Simulation summary

antiperovskite La3AlN (Pm-3m); DFT (r2SCAN); V/N 26.6 Å^3/atom
Ti5Ru6Sb3 (R3m, No. 160); DFT (r2SCAN); V/N 16.8 Å^3/atom
Bi(CO3)F (Fdd2, No. 43); hybrid DFT (HSE06); V/N 22.0 Å^3/atom
PbMgF6 (R-3); DFT (r2SCAN); V/N 13.8 Å^3/atom [experimental value: volume = 13.88 Å³/atom (diffraction)]
MgAg2 (Cmcm, No. 63); DFT (r2SCAN); V/N 17.7 Å^3/atom
rock-salt BaS (Fm-3m), at 1.5 GPa; WC; V/N 30.9 Å^3/atom [experimental value: BaS (Fm-3m) at ambient pressure: volume = 32.58 Å³/atom (diffraction)]
Mg2TeI2 (Ibam, No. 72); DFT (r2SCAN); V/N 36.9 Å^3/atom
delta-titanium dihydride (Fm-3m, No. 225), biaxially strained by +1% in the (001) plane; DFT (PBEsol); V/N 6.9 Å^3/atom [experimental value: unstrained TiH2 (Fm-3m): volume = 7.42 Å³/atom (diffraction)]